Simulation summary

Compound; Space group; System; Theory; Remark; Result; experiment
monoclinic PNO; Cc; (001) biaxial strain, ε = -1.5%; HSE06+BSE; -; "Eb^exc of the direct-exciton ground state 1.445 eV; first bright exciton energy EX 6.094 eV; index of refraction at 589 nm (excitons included) 1.864"; -
cubic TaScCaBaO6; F-43m; -; G0W0+BSE; -; "Eb^exc of the direct-exciton ground state 0.469 eV; index of refraction at 589 nm (excitons included) 2.214"; -
monoclinic Al4GeO8; C2/m; +2% [100] uniaxial strain; HSE06+BSE; -; "Eb^exc of the direct-exciton ground state 0.755 eV; index of refraction at 589 nm (excitons included) 1.776"; -
La2NbVO8; I-4m2; -; HSE06+BSE; doubtful; "Eb^exc of the direct-exciton ground state 1.581 eV; first bright exciton energy EX 3.808 eV; index of refraction at 589 nm (excitons included) 2.072"; -
rhombohedral ScAlO3 (scandium aluminum oxide); R32; -; HSE06+BSE; -; "Eb^exc of the direct-exciton ground state 0.970 eV; first bright exciton energy EX 5.482 eV; index of refraction at 589 nm (excitons included) 2.030"; -
ZrSiO4; I41/amd; -1% biaxial strain in the (110) plane; HSE06+BSE; -; "Eb^exc of the direct-exciton ground state 0.907 eV; first bright exciton energy EX 5.848 eV; index of refraction at 589 nm (excitons included) 2.033"; unstrained ZrSiO4 (zircon, I41/amd): refractive index 1.95 (average value)
tetragonal Rb2NaInF6 (rubidium sodium indium fluoride); I4/m; +3.6% (110) biaxial strain, out-of-plane dimension fixed; HSE06+BSE; -; "Eb^exc of the direct-exciton ground state 2.211 eV; first bright exciton energy EX 5.727 eV; index of refraction at 589 nm (excitons included) 1.506"; -
monoclinic Ca3Nb2O8 (calcium niobium oxide); C2/m; -; HSE06+BSE; -; "Eb^exc of the direct-exciton ground state 1.216 eV; first bright exciton energy EX 4.927 eV; index of refraction at 589 nm (excitons included) 1.969"; -
trigonal Ca2MnI6 (calcium manganese iodide); P-31m; -; HSE06+BSE; -; "Eb^exc of the direct-exciton ground state 0.926 eV; first bright exciton energy EX 3.580 eV; index of refraction at 589 nm (excitons included) 2.070"; -
cubic LiRbSO4; F-43m; in the unit cell of CsLiSO4; HSE06+BSE; -; "Eb^exc of the direct-exciton ground state 1.438 eV; index of refraction at 589 nm (excitons included) 1.541"; -
cubic Zr3TiO8 (zirconium titanium oxide); P-43m; (001) biaxial strain, ε = -1.2%; HSE06+BSE; -; "Eb^exc of the direct-exciton ground state 0.591 eV; first bright exciton energy EX 4.692 eV; index of refraction at 589 nm (excitons included) 2.356"; -
orthorhombic MgTa2O6 (magnesium tantalum oxide); Amm2; -; HSE06+BSE; -; "Eb^exc of the direct-exciton ground state 2.115 eV; first bright exciton energy EX 3.373 eV; index of refraction at 589 nm (excitons included) 1.790"; MgTa2O6 (P42/mnm): refractive index 2.07 (in the basal plane, direct focusing in a polarizing microscope)